DFT results

the lithium magnesium hydride LiMgH3 (R3c, #161) (+0.75% shear strain between [11-20] and [1-100]) was studied in PBEsol, where its calculated lowest direct band-gap energy E_dir equals 4.160 eV.
Within HSE06, CsK2Rb2F5 (C2/m) (-3% uniaxial strain along [001]) is found to have a calculated lowest direct band-gap energy E_dir of 7.808 eV.
Cu2HgSnS4 (I-42m) (-0.75% biaxial strain in the (001) plane) was studied in r2SCANh, where its calculated lowest direct band-gap energy E_dir equals 0.602 eV. Experiment gives unstrained Cu2HgSnS4 (I-42m) a band gap of 0.9 eV (powder, diffuse reflectance).
the radium aluminum indium telluride RaAlInTe4 (I222, #23) was studied in r2SCAN+rVV10, where its calculated lowest direct band-gap energy E_dir equals 1.754 eV.
Within DD-r2SCANH, the hafnium zirconium molybdenum oxide HfZrMo4O16 (C2/m, #12) is found to have a calculated lowest direct band-gap energy E_dir of 5.230 eV.
Li10SiP2Se12 (P42mc, #105) (+0.5% uniaxial strain along [100]) was studied in LDA, where its calculated lowest direct band-gap energy E_dir equals 1.689 eV.
the lithium barium cadmium antimonide Li2BaCdSb2 (C2/m, #12) was studied in HSE06, where its calculated lowest direct band-gap energy E_dir equals 1.113 eV.
Within DD-r2SCANH, Mg4SiGe3N8 (P-4, #81) is found to have a calculated lowest direct band-gap energy E_dir of 5.131 eV.